Simulation summary

Ba4Sb2F (space group I4/mmm) was studied in r2SCAN+rVV10, where its cell volume per atom equals 36.4 Å³ per atom.
A substitutionally disordered alloy of Pb0.75Fe0.25S (space group Fm-3m) was studied in r2SCAN+rVV10 (remark: The cell didn't keep the structure that is given, since its atoms lie 0.40 Å (rms) from their sites and it was strained by 4%, so its values are those of a distorted form), where its cell volume per atom equals 24.5 Å³ per atom.
In1 Ni1 Rh1 Ti1 (space group I-4m2) was studied in r2SCAN meta-GGA, where its cell volume per atom equals 14.8 Å³ per atom.
F8 In1 Na5 (space group C2/m) was studied in HSE06 hybrid DFT, where its cell volume per atom equals 15.1 Å³ per atom.
Ag1 Al3 Cs2 F12 (space group R-3m) was studied in r2SCAN+rVV10, where its cell volume per atom equals 14.4 Å³ per atom.
Within r2SCAN+rVV10, C10H12N2O2 (space group P-1) is found to have a cell volume per atom of 8.5 Å³ per atom.
Within r2SCAN meta-GGA, C2 Nb1 P2 Ti3 (space group P3m1) is found to have a cell volume per atom of 12.8 Å³ per atom.
Ir1 Pd1 Sn1 Zr1 (space group F-43m) was studied in r2SCAN meta-GGA, where its cell volume per atom equals 17.6 Å³ per atom.
Within r2SCAN meta-GGA, Ca4 Hf3 N10 Ta2 (space group C2/m) is found to have a cell volume per atom of 13.2 Å³ per atom.
La1 Mo2 O8 Rb1 (space group P4/nnc) was studied in r2SCAN meta-GGA, where its cell volume per atom equals 16.4 Å³ per atom.
Within HSE06 hybrid DFT, Ba5BiPO2 (space group Cm) is found to have a cell volume per atom of 32.5 Å³ per atom.
Within r2SCAN+rVV10, C10H17N3O4 (space group P2_1) is found to have a cell volume per atom of 8.0 Å³ per atom.
ponomarevite (K4Cu4OCl10) was studied in r2SCAN meta-GGA, where its cell volume per atom equals 24.9 Å³ per atom. When it is measured, the volume is 24.91 Å³/atom (diffraction).
β-K2SO4-type caesium tetrachlorozincate was studied in r2SCAN+rVV10, where its cell volume per atom equals 32.0 Å³ per atom.
Fe1 Ga1 Ru2 (space group Fm-3m) (at 6 GPa) was studied in LAK (remark: doubtful), where its cell volume per atom equals 13.5 Å³ per atom.
Within r2SCAN+rVV10, In1 Te1 Th2 (space group Cmcm) is found to have a cell volume per atom of 30.6 Å³ per atom.
Ag1 O8 S2 Sc1 (space group C2/m) was studied in DFT (PBEsol), where its cell volume per atom equals 14.2 Å³ per atom.
Within r2SCAN+rVV10, Li1 Sb2 Te4 (space group R-3m) is found to have a cell volume per atom of 29.8 Å³ per atom.
ThCr2Si2-type SmCo2P2 (-0.8% uniaxial strain along [001]) was studied in BEEF-vdW, where its cell volume per atom equals 14.8 Å³ per atom.
Within r2SCAN meta-GGA, paraelectric LiNbO3 (space group R-3c) is found to have a cell volume per atom of 10.6 Å³ per atom. Experimentally, it has a volume of 10.29 Å³/atom (diffraction).
Within r2SCAN meta-GGA, Al1 Tb2 (space group Pnma) is found to have a cell volume per atom of 26.5 Å³ per atom.
ZrNbCo (space group Fmmm) was studied in r2SCAN meta-GGA, where its cell volume per atom equals 16.6 Å³ per atom.
Within HSEsol, ordered AgIn0.5Ga0.5Te2 (space group I-4) is found to have a cell volume per atom of 31.2 Å³ per atom.
Within r2SCAN meta-GGA, Ag1 Au1 Sr1 Zn1 (space group R3m) is found to have a cell volume per atom of 23.8 Å³ per atom.
Within MACE-MPA-0 (machine-learned potential), Pb8S5SeTe2 (space group P2/m) is found to have a cell volume per atom of 29.7 Å³ per atom.
C34H32N2O4 (space group P-1) was studied in r2SCAN+rVV10, where its cell volume per atom equals 8.8 Å³ per atom.
Within r2SCAN+rVV10, Bi1 Mo1 O5 Sm1 (space group P4/m) is found to have a cell volume per atom of 14.1 Å³ per atom.
Chevrel phase ErMo6S8 was studied in r2SCAN meta-GGA, where its cell volume per atom equals 18.1 Å³ per atom.
Within r2SCAN+rVV10, ruthenium(IV) bromide (space group P2/m) is found to have a cell volume per atom of 27.1 Å³ per atom.
Al1 Mg2 N3 Sr1 (space group Pnnm) was studied in r2SCAN meta-GGA, where its cell volume per atom equals 13.2 Å³ per atom.
Within r2SCAN meta-GGA, As2 Ca1 Mn2 (space group P2_1/m) (remark: doubtful) is found to have a cell volume per atom of 20.4 Å³ per atom.
Within PET-OMAD-S (machine-learned potential), CaWO4 (space group I41/a) is found to have a cell volume per atom of 12.8 Å³ per atom. Experimentally, it has a volume of 13.03 Å³/atom (diffraction).